Calculated properties

When tetragonal cesium lead bromide (+2.4% (001) biaxial strain) is calculated with DD-RSH-CAM, the calculated E_g^dir is 3.377 eV.
When barium titanium sulfide (BaTiS3) (space group P3m1) is calculated with LAK, the calculated E_g^dir is 1.045 eV. Measurements on BaTiS3 (hexagonal room-temperature phase, P63cm) find a band gap of 0.3 eV (300 K, scanning tunnelling spectroscopy).
When CsRbNaAs (space group P63mc) (P = 4 GPa) is calculated with DFT (r2SCAN), the calculated E_g^dir is 1.019 eV.
We ran hybrid DFT (HSE06) on SrTiN2 (space group R-3m) (on the lattice of SrHfN2) and found that its calculated E_g^dir is 1.650 eV. Measurements on unstrained SrTiN2 (P4/nmm) find a band gap of 1.63 eV (polycrystal, optical absorption edge).
We ran DFT (LDA) on W3MoS8 (space group Imm2) (-3% biaxial strain in the (010) plane) and found that its calculated E_g^dir is 1.405 eV. Measurements on Mo0.25W0.75S2 (alloy, P63/mmc) find a band gap of 2.27 eV (1 layer, 300 K, scanning tunnelling spectroscopy).
When Hg2Zn3S5 (space group R3m) (uniaxial strain ∥ [11-20]: +2%, transverse dimensions constant) is calculated with hybrid DFT (HSE06), the calculated E_g^dir is 1.517 eV, the energy relative to the unstrained structure is 2.655 meV atom⁻¹ and the longitudinal stress in uniaxial tension (+) or compression (−) is 1.882 GPa.
When Be2Zn3S5 (space group R3m) (+2.4% [0001] uniaxial strain) is calculated with hybrid DFT (HSE06), the calculated E_g^dir is 3.716 eV.
When Na2Pt3O4 (space group Immm) is calculated with DFT (r2SCAN), the calculated E_g^dir is 0.618 eV.
We ran DSH on scandium tantalate (ScTaO4) (space group P21/c) and found that its calculated E_g^dir is 5.051 eV.
We ran r2SCAN+rVV10 on Li2CdTe2 (space group P21/m) and found that its calculated E_g^dir is 0.786 eV.
When LiAuP2 (space group C2/m) is calculated with r2SCAN-L, the calculated E_g^dir is 1.590 eV.
We ran r2SCAN+D3(BJ) on C27H20OSe2 (space group P-1) (remark: doubtful: the cell isn't fully relaxed) and found that its calculated E_g^dir is 1.864 eV.
We ran DFT (LDA) on NaLi2LaP2 (space group P-3m1) and found that its calculated E_g^dir is 1.014 eV.
When Cs3H2F (space group Immm) (+1.5% biaxial strain in the (001) plane, other dimensions held) is calculated with DD-RSH-CAM+SOC, the calculated E_g^dir is 5.519 eV.
When Cu2TeF6 (space group P-31m) is calculated with hybrid DFT (HSE06), the calculated E_g^dir is 2.736 eV.
We ran hybrid DFT (HSE06) on InAl2P3 (space group I-4m2) (+1% (001) biaxial strain) and found that its calculated E_g^dir is 2.525 eV.
When Li2BaSnO4 (space group I-42m) (at the lattice parameters of Li2BaGeO4) is calculated with DD-r2SCANH, the calculated E_g^dir is 5.777 eV.
When the (1 0 1) surface of mercury sulfide (HgS) (space group P42/mnm) (14.4 Å slab) is calculated with HSEsol+SOC, the calculated E_g^dir is 2.917 eV. In experiments on bulk HgS (P3221), the band gap is 2.0 eV.
We ran DFT (r2SCAN) on Mg2SnS4 (space group Fd-3m) and found that its calculated E_g^dir is 0.989 eV. In experiments on Mg2SnS4 (orthorhombic, Pnma), the band gap is 2.05 eV (approximate).
We ran DFT (PBEsol) on MgCdHg4S6 (space group Cm) (+1.6% uniaxial strain along [100], other dimensions held) and found that its calculated E_g^dir is 0.313 eV.
We ran DFT (LDA) on CdAlSbS (space group R3m) (remark: doubtful: the gap is so narrow that the bands may be crossed or inverted) and found that its calculated E_g^dir is 0.070 eV.
When scandium(III) sulfide (Sc2S3) (space group C2/c) is calculated with optB88-vdW, the calculated E_g^dir is 1.046 eV. As measured, Sc2S3 (Fddd) has a band gap of 2.8 eV.
We ran DD-r2SCANH on Hf2SnS5Se (space group P3m1) and found that its calculated E_g^dir is 2.453 eV.
We ran rVV10 on SbSeCl (space group C2/m) (+2% (100) biaxial strain) and found that its calculated E_g^dir is 1.295 eV.